Reported measurements

formula	volume of the conventional unit cell (measured) [Å³]
Ca3MnCoO6 (R-3c, hexagonal axes, 66 atoms per cell, powder, X-ray diffraction)	764
Sr2RuO4 (I4/mmm, Z = 2, 5 K, neutron powder diffraction)	190
Cu (fcc, Fm-3m, 4 atoms per cell, 300 K)	47
Ru (P63/mmc, 2 atoms per cell, diffraction)	27
In (I4/mmm, 2 atoms per cell, diffraction)	52
H10C3IN (P21/m, 30 atoms per cell, 93 K, diffraction)	316
Sm2SO2 (P-3m1, 5 atoms per cell, diffraction)	88
FeCl3 (molysite, R-3, hexagonal axes, Z = 6)	553
NiPdF6 (LiSbF6 type, R-3, hexagonal axes, Z = 3)	288
NaTiF4 (Pbcn, Z = 4, diffraction)	317
Ba3YB9O18 (P63/m, 62 atoms per cell, 293 K, diffraction)	757
Li3Sb (Fm-3m, Z = 4, diffraction)	284
CsAgO (I4/mmm, Z = 8, diffraction)	647
DyAgSb2 (P4/nmm, 8 atoms per cell, diffraction)	190
CuGaCr4S8 (A-site-ordered spinel (breathing pyrochlore), F-43m, 56 atoms per cell, 300 K, synchrotron powder XRD)	976
La2Mn2Se2O3 (I4/mmm, Z = 2, powder, 12 K, combined X-ray/neutron Rietveld refinement)	320